First-principles data

According to r2SCAN, Cs3CuO3 (space group C2/m) has a calculated band-gap energy of 1.5 eV.

At the PBEsol level, wurtzite BN shows a lowest Γ-point phonon frequency excluding acoustic modes (imaginary reported as negative) of 468.0 cm^-1, an orientation-averaged phonon thermal conductivity at 300 K of 722.1 W/mK, a phonon thermal conductivity perpendicular to the c-axis at 300 K of 738.5 W/mK, a κ_L along the c axis at 300 K of 689.5 W/mK and an average κ_L at 300 K (isotopically pure) of 1343 W/mK. Measurements on BN (P63/mmc) find a thermal conductivity of 420 W/(m K) (in the basal plane, 295 K, time-domain thermoreflectance) and a thermal conductivity of 4.8 W/(m K) (along c, 295 K, time-domain thermoreflectance). Measurements on BN (cubic, F-43m) find a thermal conductivity of 6 W/(cm K) (300 K).

According to r2SCAN, CsNdHf2O6 (space group P4/mmm) has a cell volume per atom of 18 Å^3/atom.

At the HSE06 level, TeO3 (space group Cmcm) shows a calculated minimum direct energy gap of 3.16 eV.

At the GW (G₀W₀@PBE) level, AlBN2 (space group Pm) (+3.6% shear strain between [010] and [100]) shows a calculated band-gap energy of 3.0 eV.

At the PBEsol level, Ta3HfC4 (space group I4/mmm) (remark: without LO-TO splitting) shows a highest phonon wavenumber at q = 0 (without LO–TO splitting) of 652 cm^-1.

At the r2SCAN level, LiBeN (space group P4/nmm) shows a total (electronic + ionic) dielectric constant of 21.

At the r²SCAN+rVV10 level, ReGaSi (space group P4/nmm) shows a volumetric mass density of 11.64 g/cm3, a decomposition energy (negative if stable) of -64 meV atom⁻¹ and a cohesive energy of 5.63 eV/atom.

At the r²SCAN+rVV10 level, Rb2Au3Tl (space group Pmma) shows a flat-surface solar absorptance of 47 %, a negative of the ratio of the real to the imaginary part of the permittivity at 1064 nm of 0.00, a reflectivity at 1064 nm of 54 %, a visible light transmittance of a film 10 nm thick of 28 % and a polarization contrast in reflectance at 1064 nm of 12 points.

According to HSE06@PBE, antifluorite Li2S (+1.2% biaxial strain in the (111) plane) has a calculated E_g (direct) of 5.252 eV.

According to PBE, NaSiBO4 (space group Pc) has a volumetric mass density of 2.69 g/cm3 and a cohesive energy of 5.98 eV/atom.

At the r²SCAN+U level, CsCr(SO4)2 (space group C2/m) shows a volumetric mass density of 3.46 g/cm3.

At the r2SCAN level, SrGaSbO (space group R3m) shows a heat of formation of -1.7 eV/atom.

According to r2SCAN, ThSc2W2Al18 (space group Fd-3m) has a heat of formation of -0.3 eV/atom.

At the rev-vdW-DF2 level, SrZnCl4 (space group I41/a) shows a volumetric mass density of 3.24 g/cm3.

At the r2SCAN level, Na2MgSnS4 (space group P2/m) shows a r2SCAN-calculated ε_inf of 5.17.

At the r²SCANh level, La2NiSnO6 (space group P21/c) (+0.5% biaxial strain in the (001) plane) shows a calculated band-gap energy of 4.0 eV.

According to PBEsol+DMFT at 600 K, paramagnetic, Sr2CuTiO5 (space group P4/mmm) (double counting: following, kelvin: 600) has a largest long-lived local moment of the paramagnet along a single axis from dynamical mean-field theory of 0.8 μB and a largest instantaneous local magnetic moment along one axis from DMFT of 0.93 μB.

At the an optimally tuned hybrid with spin-orbit coupling level, Ra2MgF6 (space group I4/mmm) shows a calculated band-gap energy of 11.1 eV.

At the PBEsol level, antifluorite Na2S (space group Fm-3m) (+2% biaxial strain in the (001) plane, other dimensions held) shows a calculated band-gap energy of 2.3 eV.

At the MACE-MPA-0 (machine-learned potential) level, RbO3Br (space group R3m) (remark: doubtful: it relaxed to a cell whose proportions differ from the given one's by over 8%) shows a shear modulus (VRH average) of 9.70 GPa, a modulus of elasticity (Hill average) of 24.44 GPa, a single-crystal elastic constant C11 of 37.45 GPa, a single-crystal elastic constant C12 of 13.60 GPa, a single-crystal elastic constant C13 of 11.59 GPa and a single-crystal elastic constant C33 of 17.18 GPa.

According to PBEsol, Zr4RhCu (space group I422) has a cell volume per atom of 19 Å^3/atom.

At the PBE level, YTa2B6 (space group P6/mmm) shows a cell volume per atom of 10 Å^3/atom.

According to r2SCAN, CsHg2Bi2 (space group I4/mmm) has a cell volume per atom of 36 Å^3/atom.

According to PBEsol, from the optical spectrum, Sr2CaCd2 (space group I4/mmm) (wavelength: 633, thickness: 10) has a Drude plasma energy ħω_p of 4.04 eV.

According to PBEsol, AlBPSb (space group P3m1) has a lowest Γ-point phonon frequency excluding acoustic modes (imaginary reported as negative) of 84.32 cm^-1.

At the r²SCAN+U level, Ni2Fe3F12 (space group C2/m) (remark: the magnetic order is undecided) shows a magnetic moment per atom of 0.6 μB/atom.

At the r²SCAN+D4 level, AlOBr (space group Pca21) shows a magnetic moment per atom of 0.0 μB/atom.

At the r2SCAN level, Sr3InO (space group Pm-3m) (no spin) shows a volumetric mass density of 4.65 g/cm3, a cohesive energy of 3.58 eV/atom and a DOS(E_F) of 0.89 per eV per atom.

At the r2SCAN level, cubic AlAs (-1.5% biaxial strain in the (001) plane) shows a calculated band-gap energy of 1.7 eV. In experiments on unstrained AlAs (zincblende, F-43m), the band gap is 2.15 eV (298 K).

According to r2SCAN, LaIr2Ge2 (space group C2/m) (no spin) has a calculated band-gap energy of 0.0 eV. In experiments on LaIr2Ge2 (P4/nmm), the band gap is 0 eV (a metal, no gap).

At the r2SCAN level, CuFeSeS (space group P2) shows a volumetric mass density of 4.73 g/cm3, a decomposition energy (negative if stable) of 15 meV atom⁻¹ and a cohesive energy of 3.96 eV/atom.